Computed values

compound  space group  system  measured  functional  atomic volume [A^3/atom]
MnFeGe  Pmmn  +1.6% biaxial strain in the (001) plane  -  r²SCAN  13.7
Heusler Co2VGa  -  -  volume = 12.08 Å³/atom (diffraction)  BEEF-vdW  12.1
Pt3Zn  C2/m  -  Pt3Zn (Pm-3m): volume = 14.75 Å³/atom (diffraction)  r²SCAN  14.8
InGa2BAsP3  Cm  -  -  HSEsol+SOC  19.3
Ti3NbPd12  P4/mmm  -  -  r²SCAN  14.9
Ti2Se3S  P-3m1  -  -  r²SCAN+rVV10  21.4
CaLaTi2O6  Pc  -  -  r²SCAN+U  11.9
HfZrMoRh  P4mm  -  -  r²SCAN+SOC  17.8
La5AgTe4  Immm  -  -  r²SCAN+rVV10  33.2
Pt6Ga8Ge  R-3  -  -  PBEsol  16.4
ZnVO(SeO3)2  P21/c  -  volume = 14.12 Å³/atom (293 K, diffraction)  r²SCAN+U  14.1
ZrSeTe  C2/m  -1.6% uniaxial strain along [100]  -  rVV10  28.7
Rb3Cr3Se2S4  P1  -  -  r²SCAN  22.7
HfNb2Ge2  P4/mbm  -  -  r²SCAN  17.2
Fe6ZnAl  Amm2  -  -  r²SCAN  12.2
Al  -  -  volume = 16.41 Å³/atom (diffraction)  WC  16.2